Computed values

With the RPA on the volume (on r2SCAN's orbitals), we obtain for hafnon (hafnium(IV) silicate) a RPA equilibrium volume of 10.72 Å3/atom. Experimentally, it has a volume of 10.73 Å³/atom (diffraction).